Simulation summary

When Cu1 F2 Li1 Na1 O1 (space group P2₁/c) is calculated with DFT-r2SCAN (remark: the magnetic order is undecided), the largest site-resolved magnetic moment is 0.61 μ_B, the saturation magnetic polarisation Js is 0.06 T and the energy change from FM to the most stable non-FM ordering is -76 meV per magnetic atom. When Fe2 Ni6 O9 (space group R3̄) is calculated with DFT-HSE06, the largest site-resolved magnetic moment is 4.02 μ_B, the saturation magnetic polarisation Js is 0.00 T and the energy change from FM to the most stable non-FM ordering is -101 meV per magnetic atom. When C1 Ga1 Ge1 O6 (space group P1̄) is calculated with r2SCAN+rVV10, the largest site-resolved magnetic moment is 0.58 μ_B, the saturation magnetic polarisation Js is 0.00 T and the energy change from FM to the most stable non-FM ordering is -14 meV per magnetic atom. We ran DFT-r2SCAN on N3 Sc4 Zn1 (space group P6₃/mmc) and found that its largest site-resolved magnetic moment is 0.04 μ_B, its saturation magnetic polarisation Js is 0.03 T and its abs((N_↑ − N_↓)/(N_↑ + N_↓)) at EF is 42 %. We ran r2SCAN+U on Ga2 Ni2 O5 (space group P2₁/m) and found that its largest site-resolved magnetic moment is 1.66 μ_B, its saturation magnetic polarisation Js is 0.00 T and its energy change from FM to the most stable non-FM ordering is -100 meV per magnetic atom. We ran r2SCAN+rVV10 on Al1 As3 Mn3 (space group Pnma) and found that its largest site-resolved magnetic moment is 4.25 μ_B, its saturation magnetic polarisation Js is 0.00 T and its energy change from FM to the most stable non-FM ordering is -195 meV per magnetic atom. When Mg2RhV3O8 (space group R-3m) is calculated with DFT-r2SCAN, the largest site-resolved magnetic moment is 1.52 μ_B, the saturation magnetic polarisation Js is 0.47 T and the energy change from FM to the most stable non-FM ordering is 1 meV per magnetic atom. We ran r2SCAN+U on Ca1 O8 V3 (space group P2₁/m) and found that its largest site-resolved magnetic moment is 0.68 μ_B, its saturation magnetic polarisation Js is 0.00 T and its energy change from FM to the most stable non-FM ordering is -1 meV per magnetic atom. When Co1 Ga1 S5 Ta1 (space group P1̄) is calculated with r2SCAN+rVV10, the largest site-resolved magnetic moment is 2.32 μ_B, the saturation magnetic polarisation Js is 0.00 T and the energy change from FM to the most stable non-FM ordering is -12 meV per magnetic atom. When nickel tungstate (space group P2₁2₁2) is calculated with r2SCAN+U, the largest site-resolved magnetic moment is 1.68 μ_B, the saturation magnetic polarisation Js is 0.00 T and the energy change from FM to the most stable non-FM ordering is -1.9 meV per magnetic atom. Experiment gives NiWO4 (P2/c) an ordered moment of 2.25 μB (single crystal, for Ni, single-crystal neutron diffraction). When Co1 K3 O4 (space group I4̄2m) is calculated with r2SCAN+U, the largest site-resolved magnetic moment is 2.36 μ_B, the saturation magnetic polarisation Js is 0.00 T and the energy change from FM to the most stable non-FM ordering is -2 meV per magnetic atom. We ran r2SCAN+rVV10 on Hg1 Pm4 S2 (space group R3̄m) (remark: 4f moments left out; the magnetic order is undecided) and found that its largest site-resolved magnetic moment is 0.09 μ_B, its saturation magnetic polarisation Js is 0.03 T and its abs((N_↑ − N_↓)/(N_↑ + N_↓)) at EF is 34 %. When barium ferrate (space group I4₁/a) is calculated with DFT-r2SCAN, the largest site-resolved magnetic moment is 1.28 μ_B, the saturation magnetic polarisation Js is 0.00 T and the energy change from FM to the most stable non-FM ordering is -7 meV per magnetic atom. We ran DFT-r2SCAN on Co1 Cu1 Ni6 (space group Fm3̄m) and found that its largest site-resolved magnetic moment is 2.08 μ_B, its saturation magnetic polarisation Js is 0.80 T, its abs((N_↑ − N_↓)/(N_↑ + N_↓)) at EF is 69 % and its energy change from FM to the most stable non-FM ordering is 64 meV per magnetic atom. We ran DFT-r2SCAN on marcasite nickel pernitride (remark: the magnetic order is undecided) and found that its largest site-resolved magnetic moment is 0.38 μ_B, its saturation magnetic polarisation Js is 0.08 T, its abs((N_↑ − N_↓)/(N_↑ + N_↓)) at EF is 16 % and its energy change from FM to the most stable non-FM ordering is 0.9 meV per magnetic atom. We ran r2SCAN+U+rVV10 on F7 Mo1 Se1 (space group P1) and found that its largest site-resolved magnetic moment is 1.74 μ_B, its saturation magnetic polarisation Js is 0.00 T and its energy change from FM to the most stable non-FM ordering is -6 meV per magnetic atom. We ran DFT-r2SCAN on O7 Pb2 Ru2 (space group Ima2) and found that its largest site-resolved magnetic moment is 1.14 μ_B and its saturation magnetic polarisation Js is 0.00 T. We ran DFT-r2SCAN on Mn3 W1 (space group Cmcm) and found that its largest site-resolved magnetic moment is 3.56 μ_B, its saturation magnetic polarisation Js is 0.34 T, its abs((N_↑ − N_↓)/(N_↑ + N_↓)) at EF is 43 % and its energy change from FM to the most stable non-FM ordering is -62 meV per magnetic atom. When infinite-layer CaCuO₂ is calculated with r2SCAN+U, the largest site-resolved magnetic moment is 0.55 μ_B, the saturation magnetic polarisation Js is 0.00 T and the energy change from FM to the most stable non-FM ordering is -146.8 meV per magnetic atom. When CaCuO2 (P4/mmm) is measured, the ordered moment is 0.51 μB (for Cu). We ran DFT-r2SCAN on BaTaAg (space group P-3m1) (remark: the magnetic order is undecided) and found that its largest site-resolved magnetic moment is 0.06 μ_B, its saturation magnetic polarisation Js is 0.03 T and its abs((N_↑ − N_↓)/(N_↑ + N_↓)) at EF is 7 %. When B2 La3 (space group C2/m) is calculated with DFT-r2SCAN (remark: the magnetic order is undecided), the largest site-resolved magnetic moment is 0.18 μ_B, the saturation magnetic polarisation Js is 0.00 T, the abs((N_↑ − N_↓)/(N_↑ + N_↓)) at EF is 0.00 % and the energy change from FM to the most stable non-FM ordering is -4 meV per magnetic atom. We ran r2SCAN+U on Mn3WO6 (space group R-3) and found that its largest site-resolved magnetic moment is 4.14 μ_B, its saturation magnetic polarisation Js is 0.00 T and its energy change from FM to the most stable non-FM ordering is -13.6 meV per magnetic atom. As measured, Mn3WO6 (Ni3TeO6-type, R3) has an ordered moment of 4.4 μB (for Mn, 5 K, neutron powder diffraction). When Al1 Fe1 Ti1 (space group I4mm) is calculated with DFT-r2SCAN, the largest site-resolved magnetic moment is 1.84 μ_B, the saturation magnetic polarisation Js is 0.00 T, the abs((N_↑ − N_↓)/(N_↑ + N_↓)) at EF is 0.00 % and the energy change from FM to the most stable non-FM ordering is -35 meV per magnetic atom. When Fe3 Ni3 Pt2 (space group Fmmm) is calculated with DFT-r2SCAN, the largest site-resolved magnetic moment is 3.26 μ_B, the saturation magnetic polarisation Js is 1.48 T, the abs((N_↑ − N_↓)/(N_↑ + N_↓)) at EF is 55 % and the energy change from FM to the most stable non-FM ordering is 82 meV per magnetic atom. We ran r2SCAN+U on Ag2 Cu1 O2 (space group Immm) and found that its largest site-resolved magnetic moment is 0.59 μ_B, its saturation magnetic polarisation Js is 0.00 T, its abs((N_↑ − N_↓)/(N_↑ + N_↓)) at EF is 0.00 % and its energy change from FM to the most stable non-FM ordering is -11 meV per magnetic atom. We ran DFT-r2SCAN on In5 Mn3 O12 (space group P6̄m2) and found that its largest site-resolved magnetic moment is 3.15 μ_B, its saturation magnetic polarisation Js is 0.00 T and its energy change from FM to the most stable non-FM ordering is -40 meV per magnetic atom. When Ni6TiO8 (space group Cmcm) is calculated with DFT-HSE06, the largest site-resolved magnetic moment is 1.69 μ_B, the saturation magnetic polarisation Js is 0.00 T and the energy change from FM to the most stable non-FM ordering is -88 meV per magnetic atom. When Ba3 O9 Ru2 (space group R3̄c) is calculated with DFT-r2SCAN, the largest site-resolved magnetic moment is 0.94 μ_B, the saturation magnetic polarisation Js is 0.23 T, the abs((N_↑ − N_↓)/(N_↑ + N_↓)) at EF is 100 % and the energy change from FM to the most stable non-FM ordering is 9 meV per magnetic atom. When Nd1 Te3 Ti1 (space group Cmcm) is calculated with HSE06+D3 (remark: 4f moments left out; the magnetic order is undecided), the largest site-resolved magnetic moment is 0.86 μ_B and the saturation magnetic polarisation Js is 0.00 T. We ran DFT-r2SCAN on Ge1 Mn1 Sc1 (space group Pnma) and found that its largest site-resolved magnetic moment is 3.66 μ_B, its saturation magnetic polarisation Js is 0.00 T, its abs((N_↑ − N_↓)/(N_↑ + N_↓)) at EF is 0.00 % and its energy change from FM to the most stable non-FM ordering is -79 meV per magnetic atom. We ran DFT-PBEsol on Ce1 Ge1 Sn1 (space group Cmcm) (remark: the magnetic order is undecided) and found that its largest site-resolved magnetic moment is 0.25 μ_B, its saturation magnetic polarisation Js is 0.04 T, its abs((N_↑ − N_↓)/(N_↑ + N_↓)) at EF is 51 % and its energy change from FM to the most stable non-FM ordering is 0.0 meV per magnetic atom. When O6 Ru2 Si1 (space group P2₁) is calculated with DFT-r2SCAN, the largest site-resolved magnetic moment is 0.82 μ_B, the saturation magnetic polarisation Js is 0.00 T and the abs((N_↑ − N_↓)/(N_↑ + N_↓)) at EF is 0.00 %.